Within HSE06, Ag2CdSiO4 (No. 82) is found to have a computed band gap of 1.2 eV.
Ba3Pd (Imm2) was studied in r2SCAN+rVV10, where its computed band gap equals 0.0 eV.
sodium vanadium manganese hydride (Na2VMnH6) (No. 128) was studied in r2SCAN+rVV10, where its computed band gap equals 1.4 eV.
Within r2SCAN+rVV10, zinc platinum sulfide (ZnPtS2) (No. 131) is found to have a computed band gap of 0.8 eV.
BaPdF5 (Immm) (+0.5% biaxial strain in the (001) plane) was studied in PBEsol, where its computed band gap equals 0.0 eV.
CsRbMnCl4Br2 (No. 119) was studied in HSE06, where its computed band gap equals 1.5 eV.
nickel germanide (Ni7Ge) (No. 225) was studied in r2SCAN, where its computed band gap equals 0.0 eV.
β-potassium ditelluride (No. 194) was studied in r2SCAN+rVV10, where its computed band gap equals 0.9 eV.
yttrium aluminum nitride (YAl2N3) (No. 36) was studied in an optimally tuned hybrid with spin-orbit coupling, where its computed band gap equals 3.9 eV.
C8H20N2NiO6 (No. 14) was studied in r2SCAN+rVV10, where its computed band gap equals 2.9 eV.
Within HSE06, RuSeS (No. 31) is found to have a computed band gap of 1.5 eV.
SbPTeSe2 (No. 8) was studied in r2SCAN+rVV10 (remark: doubtful: the gap is so narrow that the bands may be crossed or inverted), where its computed band gap equals 0.1 eV.
sodium lithium technetium oxide (Na3LiTcO5) (No. 2) was studied in HSE06, where its computed band gap equals 1.9 eV.
CaPdSn6 (P4/mmm) was studied in revTPSS, where its computed band gap equals 0.0 eV.
Within r2SCAN, monoclinic calcium ferrate(IV) is found to have a computed band gap of 0.0 eV.
A (10-10) slab of Y-Pd-Sn compound YPd2Sn (No. 194) (11.8 Å film) was studied in HISS, where its computed band gap equals 0.0 eV. In experiments on bulk YPd2Sn (phase not stated), the band gap is 0 eV (a metal, no gap).
RbLiH2Br2Cl2 (C2) was studied in r2SCAN, where its computed band gap equals 5.2 eV.
Within r2SCAN, scheelite-type yttrium orthophosphate is found to have a computed band gap of 6.1 eV. Experimentally, YPO4 (I41/amd) has an optical gap of 8.55 eV (powder, 7 K, exciton peak in VUV luminescence excitation spectrum).
tungsten aluminum sulfide (WAlS4) (No. 65) (+5.4% shear strain between [100] and [001]) was studied in optPBE-vdW, where its computed band gap equals 0.0 eV.
Within AM05, lutetium tungsten oxide (LuWO4) (No. 13) (at 15 GPa) is found to have a computed band gap of 0.0 eV.
Within HSE06, La4O4(SeO3)Se (No. 2) is found to have a computed band gap of 3.8 eV.
Sr2IrPdIn4 (Amm2) was studied in r2SCAN, where its computed band gap equals 0.0 eV.
Na4OBr2 (No. 139) was studied in r2SCAN+rVV10, where its computed band gap equals 2.7 eV.
rubidium thallium mercury chloride (Rb2TlHgCl5) (No. 63) was studied in r2SCAN+rVV10, where its computed band gap equals 2.0 eV.